Computed values

According to PBEsol, the (110) surface of BiNbO4 (space group Cmc21) (3.8 Å film) has a surface electron affinity of 3.89 eV.
According to r2SCAN, a dilute Pd solute in ZrTi3N4 (space group Pm-3m, #221) (remark: it replaces N; with a chemical potential of -2.92 eV for the replaced atom) has a heat of solution from its element of 1.83 eV.
At the HSE06 level, Ca2TiO4 (space group Pnma, #62) shows a theoretical band gap of 5.83 eV.
At the r2SCAN level, the 119Sn Mössbauer spectrum of CoSn4 (space group P4/mmm, #123) shows an isomer shift against CaSnO3 or SnO2 (Sn) of 2.13 mm/s, a quadrupole splitting (Sn) of -1.03 mm/s, a field gradient Vzz (Sn) of 11.7 ×10²¹ V/m² and a field gradient's asymmetry (Sn) of 0.63.
According to r2SCAN, Ca2Ni7GaP3 (space group I-4m2, #119) has a plasma frequency of 3.53 eV, a rms Fermi velocity of 3.78 ×10⁵ m/s, a resistivity times mean free path of 15.4 ×10⁻¹⁶ Ω m², a lowest plasma frequency of 1.02 eV, a highest plasma frequency of 4.27 eV and a resistivity times mean free path along best axis of 10.6 ×10⁻¹⁶ Ω m².
At the r2SCAN+rVV10 level, Ba2CaAs2 (space group P21/c) shows a distance to the next valence band of 0.00 eV.
According to r2SCAN, ScMoSi (space group Pnma, #62) has a permittivity at 633 nm (ε1) of 6.8 and a permittivity at 633 nm (ε2) of 25.
At the r2SCAN+rVV10 level, Sr2CeNpAs4 (space group P2/m, #10) shows a distance to the next valence band of its spin of 0.15 eV.
According to WC, CsTlSe (space group P4/nmm, #129) has a theoretical band gap of 0.94 eV.
At the r2SCAN level, BeAl2Si34C36 (space group Cm, #8) shows a formation energy of -0.27 eV/atom.
According to r2SCAN+rVV10, Cs2Mo3As3 (space group P-6m2) has a mean Bader charge (Cs) of 0.72 e, a mean Bader charge (Mo) of 0.53 e and a mean Bader charge (As) of -1.01 e.
At the r2SCAN level, the (10-3) face of Pb2PtHfSn2O12 (space group P2/c, #13) shows a surface energy of 1.34 J/m2.
According to r2SCAN+rVV10, cubic YH2 (111) on an orthorhombic Cu2CdSiS4 (010) substrate (remark: this method failed a lab check: work of separation) has a work of separation of 1.03 J/m².
According to r2SCAN+U, ScV2O6 (space group Cm, #8) has a formation energy of -2.81 eV/atom.
According to LDA, RbAgMg2Sb2 (space group P4mm, #99) (remark: doubtful: it includes the strain energy of another functional's geometry) has an energy of mixing from RbMgSb and AgMgSb in the P4/nmm structure of 75.74 meV/atom.
According to r2SCAN+U, LaCoB5O10 (space group P2_1/c, #14) has a nearest neighbours (B–O) of 1.34 Å, a nearest neighbours (Co–O) of 2.08 Å and a nearest neighbours (La–O) of 2.38 Å.
At the HSE06 level, tetragonal CdGeAs2 (100) on cubic CdS (100), lattice match 2 (remark: not checked against measurements) shows a valence offset (film less substrate) of 1.18 eV and a conduction offset (film less substrate) of -0.47 eV.
According to r2SCAN, Ca2PtAu3Sn4 (space group P-4m2, #115) has a density of 9.34 g/cm³.
According to LDA, neutral antisite As on the Sc sublattice (AsSc) in YScAs2O8 (space group I-4m2, #119) (48-atom supercell, referenced to the pure elements) (remark: doubtful: it includes the strain energy of another functional's geometry) has a formation energy of 8.05 eV.
At the r2SCAN with HSE06 band edges level, F on O's site in CaSe2O5 (space group Pbca) (site 8c at 0.1 0.52 0.18, in the growth that favours it most) (remark: further charges may be stable) shows a formation energy with Fermi level in mid gap of 1.34 eV.
As measured, FeF3 (Fd-3m) has an ordered moment of 3.32 μB (for Fe, by neutron scattering). As measured, FeF3 (R-3c) has a saturation magnetisation of 0.004 T (300 K, weak ferromagnetic moment). According to r2SCAN+U, FeF3 (space group P2221) has a largest atomic moment of 4.07 μB, a magnetisation of 0.00 T and a lead of parallel spins over the best other order of -99 meV per magnetic atom.
At the SevenNet-l3i5 (machine-learned potential) level, BaZn3In (space group I4mm, #107) shows a volume of 25.0 Å³/atom.
At the r2SCAN+rVV10 level, AgIn3Se5 (space group P1, #1) shows an energy above hull of 1 meV/atom, a cohesive energy of 3.33 eV/atom and a density of 5.59 g/cm³.
According to r2SCAN+rVV10, CsSnS3 (space group P-1, #2) has an elastic constant (C11) of 77.9 GPa, an elastic constant (C12) of 10.4 GPa, an elastic constant (C13) of 30.8 GPa, an elastic constant (C22) of 15.7 GPa, an elastic constant (C23) of 14.1 GPa and an elastic constant (C33) of 47.8 GPa.
According to r2SCAN, BaZn2As2 (space group P-3m1, #164) (T/K = 300) has a frequency below which heat is carried in 100 nm grains (50%) of 56 cm-1 and a frequency below which heat is carried in 100 nm grains (90%) of 110 cm-1.
Experiment gives SiO2 (P42/mnm) an optical gap of 8.75 eV (single crystal, 290 K, optical absorption threshold). At the HSE06 level, SiO2 (space group I-42d, #122) shows a theoretical least direct gap of 7.72 eV.
According to r2SCAN+rVV10, orthorhombic NiGe (101) on an InSe (0001) [P6_3/mmc] substrate has a shortest distance across of 2.36 Å and an interface dipole of -0.131 eV.
According to r2SCAN+rVV10, NaScGeS4 (space group Pnma, #62) has a volume of 22.9 Å³/atom.
Experimentally, SbAs (allemontite, R-3m) has a density of 6 g/cm³. At the HSE06 level, SbAs (space group P6_3mc, #186) shows a theoretical least direct gap of 2.21 eV, a density of 4.02 g/cm³ and an energy above competing phases of 34 meV/atom.
At the r2SCAN+U level, Fe3Am(BO3)4 (space group C2, #5) shows a formation energy of -2.42 eV/atom.
According to r2SCAN, TiMo4Al (space group C2/m, #12) has an elastic constant (C46) of -20.1 GPa.
According to r2SCAN+rVV10, C8H12O2 (space group P2_1/c, #14) has a theoretical least direct gap of 4.64 eV.